{"compound": "copper sulfide (CuS)", "space_group": "Cmcm", "method": "DFT-LDA", "unit-cell parameter a [Å]": 3.658, "lattice parameter b [Å]": 6.512, "c lattice constant [Å]": 15.88, "D_calc [g cm⁻³]": 5.036, "average nearest-neighbor distance [Å]": 2.155, "closest atom–atom distance [Å]": 2.094, "lab value": "a = 3.763, b = 6.568, c = 16.225 Å (8 K, diffraction, on the paper's own axes); CuS (P63/mmc): density 4.6 g/cm³ (288 to 298 K)"}
{"compound": "Ni-Ag-Sn compound Ni2AgSn", "space_group": "Fm-3m", "method": "DFT (PBEsol)", "unit-cell parameter a [Å]": 6.088, "D_calc [g cm⁻³]": 10.12, "average nearest-neighbor distance [Å]": 2.636}
{"compound": "ordered Ge0.4375Si0.5625", "space_group": "P3m1", "system": "Al dopant on a Si site (site 4 of 9), 1 in 27", "method": "DFT (PBE)", "unit-cell parameter a [Å]": 3.941, "c lattice constant [Å]": 26.15, "mean dopant-site bond length (CN = 4) [Å]": 2.464, "volumetric strain based on volume per atom [%]": 0.496}
{"compound": "antifluorite Mg2Sn", "system": "at 3 GPa", "method": "DFT (PBEsol)", "unit-cell parameter a [Å]": 6.611, "D_calc [g cm⁻³]": 3.846, "average nearest-neighbor distance [Å]": 2.863, "shortest Sn–X distance (X in the first shell) [Å]": 2.863, "maximum distance from Sn to its first-shell neighbors [Å]": 2.863, "relative change in volume ΔV/V_0 [%]": -5.882, "lab value": "Mg2Sn (antifluorite, Fm-3m) at ambient pressure: a = 6.765 Å (298 K), density 3.53 g/cm³"}
{"compound": "GaAlP2", "space_group": "P-4m2", "method": "DFT (PBEsol)", "unit-cell parameter a [Å]": 3.860, "c lattice constant [Å]": 5.451, "D_calc [g cm⁻³]": 3.245, "average nearest-neighbor distance [Å]": 2.362}
{"compound": "clausthalite (PbSe)", "system": "at 2 GPa", "method": "DFT (PBEsol)", "unit-cell parameter a [Å]": 6.034, "D_calc [g cm⁻³]": 8.653, "average nearest-neighbor distance [Å]": 3.017, "shortest Se–X distance (X in the first shell) [Å]": 3.017, "maximum distance from Se to its first-shell neighbors [Å]": 3.017, "relative change in volume ΔV/V_0 [%]": -3.394, "lab value": "PbSe (clausthalite, Fm-3m) at ambient pressure: density 8.284 g/cm³ (single crystal); PbSe (rock-salt, Fm-3m) at ambient pressure: a = 6.121 Å"}
{"compound": "TaWSe4", "space_group": "C2/m", "method": "PBE+D3(BJ)", "unit-cell parameter a [Å]": 25.93, "lattice parameter b [Å]": 3.355, "c lattice constant [Å]": 5.811, "D_calc [g cm⁻³]": 9.174, "average nearest-neighbor distance [Å]": 2.552, "β angle of the conventional unit cell [°]": 102.9, "lab value": "W0.50Ta0.50Se2 (alloy, CdCl2 type, R-3m): density 8.999 g/cm³ (powder, X-ray density)"}
{"compound": "CdMnTe2", "space_group": "Pmn21", "method": "DFT (PBE)", "remark": "not the ground state", "unit-cell parameter a [Å]": 4.585, "lattice parameter b [Å]": 7.866, "c lattice constant [Å]": 7.487, "D_calc [g cm⁻³]": 5.197, "average nearest-neighbor distance [Å]": 2.762, "shortest distance between cadmium and a neighbouring atom [Å]": 2.848}
{"compound": "Li-Au-Ga compound Li2AuGa", "space_group": "F-43m", "method": "DFT (PBEsol)", "unit-cell parameter a [Å]": 6.138, "D_calc [g cm⁻³]": 8.060, "average nearest-neighbor distance [Å]": 2.658, "lab value": "a = 6.188 Å"}
{"compound": "MgZnSe2", "space_group": "P3m1", "system": "-1% biaxial strain in the (0001) plane", "method": "DFT (PBEsol)", "unit-cell parameter a [Å]": 4.045, "c lattice constant [Å]": 6.764, "D_calc [g cm⁻³]": 4.291, "average nearest-neighbor distance [Å]": 2.466, "shortest Zn–X distance (X in the first shell) [Å]": 2.439, "maximum distance from Zn to its first-shell neighbors [Å]": 2.468}
{"compound": "V", "space_group": "Im-3m", "system": "at 12 GPa", "method": "DFT (PBEsol)", "unit-cell parameter a [Å]": 2.906, "D_calc [g cm⁻³]": 6.894, "average nearest-neighbor distance [Å]": 2.517, "shortest V–X distance (X in the first shell) [Å]": 2.517, "maximum distance from V to its first-shell neighbors [Å]": 2.517, "relative change in volume ΔV/V_0 [%]": -5.356, "lab value": "V (Im-3m) at ambient pressure: a = 3.024 Å (298 K, diffraction), density 6.09 g/cm³ (298 K, X-ray density)"}
{"compound": "GaBNP", "space_group": "P3m1", "system": "-3% biaxial strain in the (0001) plane", "method": "DFT (PBEsol)", "unit-cell parameter a [Å]": 3.084, "c lattice constant [Å]": 5.391, "D_calc [g cm⁻³]": 4.694, "average nearest-neighbor distance [Å]": 1.749, "shortest P–X distance (X in the first shell) [Å]": 1.932, "maximum distance from P to its first-shell neighbors [Å]": 1.932}
{"compound": "chalcopyrite As2MgSi", "space_group": "I-42d", "method": "DFT (PBE)", "unit-cell parameter a [Å]": 5.968, "c lattice constant [Å]": 10.82, "lab value": "a = 5.908, c = 10.6 Å"}
{"compound": "B2 AlIr", "space_group": "Pm-3m", "method": "DFT (PBEsol)", "unit-cell parameter a [Å]": 2.991, "D_calc [g cm⁻³]": 13.61, "average nearest-neighbor distance [Å]": 2.590, "shortest Ir–X distance (X in the first shell) [Å]": 2.590, "maximum distance from Ir to its first-shell neighbors [Å]": 2.590, "lab value": "a = 2.987 Å, density 13.709 g/cm³ (X-ray)"}
{"compound": "delta-Al3Ni2", "space_group": "P-3m1", "method": "DFT (PBEsol)", "unit-cell parameter a [Å]": 4.003, "c lattice constant [Å]": 4.860, "D_calc [g cm⁻³]": 4.883, "average nearest-neighbor distance [Å]": 2.418, "shortest Ni–X distance (X in the first shell) [Å]": 2.417, "maximum distance from Ni to its first-shell neighbors [Å]": 2.710, "lab value": "a = 4.036, c = 4.9 Å (Ni2Al3 type), density 4.9 g/cm³"}
{"compound": "niobium phosphide (NbP)", "space_group": "I4_1md", "method": "DFT (PBEsol)", "unit-cell parameter a [Å]": 3.319, "c lattice constant [Å]": 11.29, "D_calc [g cm⁻³]": 6.617, "average nearest-neighbor distance [Å]": 2.518, "lab value": "a = 3.34, c = 11.408 Å (β), density 6.5 g/cm³ (tetragonal, 298 K)"}
{"compound": "zinc-blende SZn", "space_group": "F-43m", "system": "at 7.5 GPa", "method": "DFT (PBEsol)", "unit-cell parameter a [Å]": 5.219, "D_calc [g cm⁻³]": 4.553, "average nearest-neighbor distance [Å]": 2.260, "shortest Zn–X distance (X in the first shell) [Å]": 2.260, "maximum distance from Zn to its first-shell neighbors [Å]": 2.260, "relative change in volume ΔV/V_0 [%]": -7.633, "lab value": "SZn (zinc blende, F-43m) at ambient pressure: density 4.1 g/cm³ (average for mineral); SZn (zincblende, F-43m) at ambient pressure: a = 5.409 Å (pure end member of linear composition fit)"}
{"compound": "fluorite-type PtSn2", "method": "DFT (PBEsol)", "unit-cell parameter a [Å]": 6.458, "D_calc [g cm⁻³]": 10.67, "average nearest-neighbor distance [Å]": 2.796, "shortest Pt–X distance (X in the first shell) [Å]": 2.796, "maximum distance from Pt to its first-shell neighbors [Å]": 2.796, "lab value": "a = 6.42 Å (fluorite, 298 K)"}
{"compound": "gold antimonide (AuSb2)", "space_group": "Pa-3", "system": "at 4 GPa", "method": "DFT (PBEsol)", "unit-cell parameter a [Å]": 6.579, "D_calc [g cm⁻³]": 10.27, "average nearest-neighbor distance [Å]": 2.726, "shortest Sb–X distance (X in the first shell) [Å]": 2.726, "maximum distance from Sb to its first-shell neighbors [Å]": 2.866, "relative change in volume ΔV/V_0 [%]": -4.085, "lab value": "AuSb2 (cubic, Pa-3) at ambient pressure: density 9.98 g/cm³; AuSb2 (pyrite type (C2), Pa-3) at ambient pressure: a = 6.656 Å (X-ray diffraction)"}
{"compound": "CNNaO", "space_group": "R3m", "system": "+2.4% biaxial strain in the (0001) plane", "method": "r2SCAN meta-GGA", "unit-cell parameter a [Å]": 3.646, "c lattice constant [Å]": 14.90, "D_calc [g cm⁻³]": 1.888, "average nearest-neighbor distance [Å]": 1.511, "shortest N–X distance (X in the first shell) [Å]": 1.187, "maximum distance from N to its first-shell neighbors [Å]": 1.187, "lab value": "unstrained CNNaO (F5_1 type, R3m): density 1.937 g/cm³; unstrained CNNaO (R3m): a = 3.576, c = 15.1 Å"}
{"compound": "AgCl6Cs2Sb double perovskite", "method": "r2SCAN meta-GGA", "unit-cell parameter a [Å]": 10.69, "D_calc [g cm⁻³]": 3.846, "average nearest-neighbor distance [Å]": 2.881, "shortest Ag–X distance (X in the first shell) [Å]": 2.697, "maximum distance from Ag to its first-shell neighbors [Å]": 2.697, "lab value": "a = 10.664 Å (single crystal, 213 K, single-crystal X-ray diffraction)"}
{"compound": "mercury telluride (HgTe)", "space_group": "F-43m", "system": "at 4 GPa", "method": "r2SCAN meta-GGA", "unit-cell parameter a [Å]": 6.402, "D_calc [g cm⁻³]": 8.307, "average nearest-neighbor distance [Å]": 2.772, "shortest Te–X distance (X in the first shell) [Å]": 2.772, "maximum distance from Te to its first-shell neighbors [Å]": 2.772, "relative change in volume ΔV/V_0 [%]": -7.812, "lab value": "HgTe (F-43m) at ambient pressure: a = 6.453 Å; HgTe (zincblende, F-43m) at ambient pressure: density 8.12 g/cm³ (calculated from unit cell)"}
{"compound": "sodium mercury oxide (Na2HgO2)", "space_group": "I4/mmm", "system": "Li dopant on a Na site, 1 in 10", "method": "DFT (PBE)", "unit-cell parameter a [Å]": 3.438, "c lattice constant [Å]": 13.41, "mean dopant-site bond length (CN = 5) [Å]": 2.327, "volumetric strain based on volume per atom [%]": -2.344}
{"compound": "cubic Mg2Si", "system": "+2% uniaxial strain along [111]", "method": "DFT (PBEsol)", "unit-cell parameter a [Å]": 6.352, "D_calc [g cm⁻³]": 1.988, "average nearest-neighbor distance [Å]": 2.738, "shortest Mg–X distance (X in the first shell) [Å]": 2.738, "maximum distance from Mg to its first-shell neighbors [Å]": 2.787, "mean ε_trans [%]": -0.343, "lab value": "unstrained Mg2Si (CaF2 type, Fm-3m): a = 6.4 Å; unstrained Mg2Si (fluorite, Fm-3m): density 1.94 g/cm³ (293 K)"}